Computed values

* As (P2/m): DFT (r2SCAN) crystal density 4.82 g/cm³, crystal binding energy relative to isolated atoms 2.85 eV atom⁻¹, electronic density of states at the Fermi level N(EF) 0.064 per eV per atom [measured: As (R-3m): cohesive energy = 2.96 eV per atom; As (gray, rhombohedral, R-3m): density = 5720 kg/m³, or 5.72 g/cm³ (293 K)]
* Ag2CuIn (I-4m2): PET-MAD-S 1.6 (machine-learned potential) elastic constant C44 41.19 GPa, νH 0.408
* LiAlPo₂ (P4̄m2): r2SCAN+rVV10 magnetic moment 0.0 μ_B/atom
* wurtzite ZnO (P6₃mc), (0001) in-plane biaxial strain of +0.75%: DFT (r2SCAN) mean atomic volume 12 A^3/atom [measured: unstrained ZnO (P63mc): volume = 11.90 Å³/atom (293 K, diffraction)]
* tetragonal rutile SnO₂: DFT (PBEsol) calculated bandgap energy 0.9 eV [measured: band gap = 3.8 eV (rutile, powder, UV-vis-NIR diffuse reflectance)]
* 1T-RhTe₂: r2SCAN+rVV10 crystal density 8.26 g/cm³, ΔE vs. competing phases 37 meV per atom, crystal binding energy relative to isolated atoms 4.05 eV atom⁻¹, electronic density of states at the Fermi level N(EF) 0.53 per eV per atom [measured: density = 8.26 g/cm³ (X-ray density)]
* Tl₄AuBr₃ (I4̄3m): r2SCAN+rVV10 mean atomic volume 30 A^3/atom
* double perovskite La₂FeCrO₆ (R3̄): r2SCAN+rVV10 crystal density 6.79 g/cm³, ΔE vs. competing phases 11 meV per atom, crystal binding energy relative to isolated atoms 6.47 eV atom⁻¹